LiBaP (P-6m2); r2SCAN+rVV10; mass density 3.87 g/cm³; decomposition energy (negative if stable) 38 meV atom⁻¹; cohesive energy of the solid 3.54 eV/atom
cubic Sr4SO3 (Pm-3m, cubic); PBEsol; Debye temperature derived from elastic moduli 402.4 K
tetragonal AlBN2 (P-4m2, tetragonal), biaxial ε∥ = +1%, (110) plane; PBEsol; mh* (harmonic average over directions) 0.689 m_0; shear modulus (VRH average) 175.6 GPa; isotropic Young's modulus in the Voigt–Reuss–Hill (VRH) scheme 428.9 GPa; ΔE vs. the undeformed cell 2.205 meV atom⁻¹; average in-plane stress (tensile positive) 4.396 GPa
tetragonal Al3AuLa (I4mm, tetragonal); r2SCAN; frequency of the highest optical mode at q = 0 neglecting LO–TO splitting 342 cm⁻¹; minimum optical vibrational frequency 83 cm⁻¹; vibrational frequency of lanthanum moving in phase with its own copies 102 cm⁻¹
trigonal Ni3K2F9 (P-3m1, trigonal); r2SCAN+U; average volume per atom 12.9 Å³/atom
cubic Nb (Im-3m, cubic), biaxial ε∥ = +0.75%, (001) plane; GFN1-xTB (tight binding); ΔE vs. the undeformed cell 1.057 meV atom⁻¹; average in-plane stress (tensile positive) 0.960 GPa
L12 AlTi3; r2SCAN; formation energy from the elements -0.27 eV/atom; vs observed: AlTi3 (ε): formation enthalpy -110 kJ/mol
rhombohedral Pb2RbCsF6 (R3, rhombohedral); HSE06; calculated Eg (direct) 5.20 eV
monoclinic Ag4GeCS6 (Cm, monoclinic); LDA (remark: doubtful: it includes the strain energy of another functional's geometry); formation energy from the elements 0.01 eV/atom
Mg2HgSeTe2 (I-4m2); PBEsol; bulk modulus B0 41 GPa
D022 Al3Ti (I4/mmm, tetragonal); r2SCAN+rVV10; net spin moment 0.00 Bohr magnetons per atom
beta1-ZnNi (P4/mmm, tetragonal); PBEsol; average volume per atom 11.5 Å³/atom; vs observed: volume 12.19 Å³/atom (diffraction)
rhombohedral Ga2InLi2 (R-3m, rhombohedral), wavelength: 250, thickness: 10; PBE, for the best-conducting or the mean polarisation; lowest plasmon energy ħω_p (highest-conductivity or averaged polarization) 11.79 eV
BaAlGa (P-6m2); r2SCAN; softest optical mode frequency at q = 0 (negative if unstable) 86.84 cm⁻¹; phonon-limited basal-plane resistivity at 300 K 57.15 uOhm cm; c-axis electron-phonon resistivity at 300 K 199.5 uOhm cm; total EPC strength λ 0.451; electronic mean free path at T = 300 K 4.424 nm
monoclinic VCuKO4 (C2/c, monoclinic); r2SCAN; formation energy from the elements -1.97 eV/atom
triclinic NbVB2O6 (P-1, triclinic); r2SCAN+U; site magnetic moment (max.) 2.25 μ_B; saturation magnetization 0.00 T; lowest energy among non-FM spin configurations, referenced to FM -4 meV per magnetic atom
L12 Al3Sc, pressure: 4 GPa; PBEsol; calculated electronic band gap 0.00 eV
cubic PbSr3 (Pm-3m, cubic); PBE; mass density 4.86 g/cm³; decomposition energy (negative if stable) 94 meV atom⁻¹; cohesive energy of the solid 2.26 eV/atom; total DOS at the Fermi energy 0.32 per eV per atom
AlB2-type TaB2 (P6/mmm, hexagonal); r2SCAN; phonon-limited basal-plane resistivity at 300 K 11.60 uOhm cm; c-axis electron-phonon resistivity at 300 K 11.52 uOhm cm; total EPC strength λ 1.105; electronic mean free path at T = 300 K 5.633 nm; vs observed: resistivity 37.4 μΩ cm (hexagonal), resistivity 37 μΩ cm (hexagonal)
Mg2Au (Pnma); r2SCAN; total solar absorptance of a smooth, flat surface 18 %; plasmonic figure of merit −ε′/ε″ at 250 nm 0.94; R at 250 nm 51 %; T_vis (daylight, 10 nm thick film) 28 %; reflectivity difference ΔR between polarisations at λ = 250 nm 5 points
NaCl-type AgCl, initial structure: rock salt; PBEsol; unit-cell edge length a 5.449 Å; mass density 5.885 g/cm³; average nearest-neighbour interatomic distance 2.724 Å; closest interatomic contact involving silver 2.724 Å; vs observed: a = 5.546 Å (NaCl type, 298 K), density 5.56 g/cm³ (single crystal, 293 K)
ZrHfO4 (P-4m2, tetragonal), neutral Hf-site vacancy (V_{Hf}), 24 atoms per supercell; PBEsol; calculated largest eigenvalue gap in the neighborhood of the Fermi level 2.991 eV; calculated energy gap between occupied and unoccupied states 0.034 eV
tetragonal TiZrAsO (P4/nmm, tetragonal); r2SCAN; mass density 6.42 g/cm³; decomposition energy (negative if stable) 161 meV atom⁻¹; cohesive energy of the solid 5.94 eV/atom; total DOS at the Fermi energy 0.29 per eV per atom
hexagonal Al2LiNa4P (P-6m2, hexagonal); LAK; mass density 1.76 g/cm³; total DOS at the Fermi energy 0.074 per eV per atom